compound	space group	system	functional	remark	result	experimental value
Cs2Sb2OF10	P2/c	-	r2SCAN+SOC	-	hole-band spin splitting 0.00 meV; spin-splitting parameter α of the valence band 0.00 eV Å; SOC-induced conduction-band spin splitting 0.00 meV; coefficient α of the linear-in-k spin splitting in the conduction band 0.00 eV Å	-
cobalt ruthenium antimonide CoRuSb₆	C2/m	-	r²SCAN	-	heat of formation -0.14 eV/atom	-
IrCu₂ intermetallic	Immm	-	r2SCAN+SOC	-	electronic DOS in a window of about ±0.2 eV centered on the Fermi energy 0.700 states/eV per atom; average electron speed at the Fermi level 4.075 10⁵ m/s	-
CuGe₂As₃	Imm2	(010)-oriented surface, top layer GeAs, then CuAs	r²SCAN	-	tensile surface stress τ averaged over in-plane directions 2.3 N/m	-
HfNi₁₂Zn₂Ga intermetallic	P4/mmm	-	r²SCAN	-	heat of formation -0.24 eV/atom	-
RbTlCdSe2	C2/m	-	r2SCAN+rVV10	-	calculated electronic band gap 1.51 eV	-
Mg3WO6	R-3	N on O's site, site 18f at 0.02 0.19 0.89	r2SCAN with HSE06 band edges	further charges may be stable	free-to-bound emission linewidth at 300 K (electron capture in charge state 0) 0.79 eV	-
cubic PbSe(110)/rhombohedral MgPSe₃(0001) heterointerface	-	-	r2SCAN+rVV10 with HSE06 band edges	-	valence band step from MgPSe₃ to PbSe 1.99 eV	-
scandium vanadium ruthenium silicide Sc₂VRu₅Si₂	P4/mbm	-	r²SCAN	-	density of states at the Fermi level 0.45 per eV per atom	-
Lu₅RhAu₉ intermetallic	I4mm	-	r2SCAN, from the Fermi surface	-	average unscreened plasma frequency 3.53 eV	-
sodium silver aluminum fluoride NaAg₂AlF₈	C2/m	-	r²SCAN	-	me* along [101] 7.8 m_0; effective electron mass in the b direction 25 m_0	-
amorphous Hf37La31Al25Zr7 oxynitride with 22% N	-	-	r2SCAN+rVV10	a learned potential made the glass	k_min(300 K) in the Cahill-Pohl model 0.86 W/(m·K); Cahill-Pohl minimum thermal conductivity at high temperature 0.96 W/(m·K); longitudinal sound velocity 4.91 km s⁻¹; transverse sound speed cT 2.51 km s⁻¹	-
thallium holmium selenide TlHoSe₂	R3̄m	holes in the valence band	r2SCAN+SOC	-	Seebeck coefficient S at T = 600 K and doping concentration 1e+18 cm⁻³ 430 μV K⁻¹; Seebeck coefficient S at T = 600 K and doping concentration 1e+19 cm⁻³ 238 μV K⁻¹; Seebeck coefficient S at T = 600 K and doping concentration 1e+20 cm⁻³ 89 μV K⁻¹	-
ordered Ta₀.₅Nb₀.₅Sn₂	I422	(110) plane strained biaxially by +4.5%	HSE12s	-	atomic volume 23.6 Å³/atom	-
Ba₂IrNi intermetallic	R3m	-	optB88-vdW	doubtful: it includes the strain energy of another functional's geometry	heat of formation -0.16 eV/atom	-
C₂H₈N₆NiS₂	P2₁/c	1 GPa	r2SCAN+rVV10	-	cell length a 9.213 Å; b 6.712 Å; cell parameter along the c axis 5.764 Å; calculated density 2.246 g/cm^3; average nearest-neighbor distance 1.205 Å; shortest S nearest-neighbour distance 1.761 Å	C2H8N6NiS2 (P21/c): a = 9.381, c = 6.057 Å (293 K, X-ray diffraction, on the paper's own axes)